Computed values

compound  space group  system  theory  remark  result  experiment
BN  #216  uniaxial [110] strain of +1.2%  PBEsol  without LO-TO splitting  maximum zone-center phonon frequency (no LO-TO splitting) 1053 cm^-1  unstrained BN (zinc blende (cubic), F-43m): highest zone-centre phonon 1056 cm⁻¹ (Raman scattering)
cubic Rb2S  -  ε_biax = +1.2% in the (110) plane  rSCAN  -  computed direct band gap 2.744 eV  -
Sc2RuCu  #225  -  r²SCAN  -  crystal density 6.39 g cm⁻³; energy relative to competing phases 15 meV per atom; E_coh per atom 5.04 eV per atom; total DOS at the Fermi energy 0.56 per eV per atom  -
TiIrSn4  #125  -  PBEsol  -  average volume per atom 20 A^3/atom  -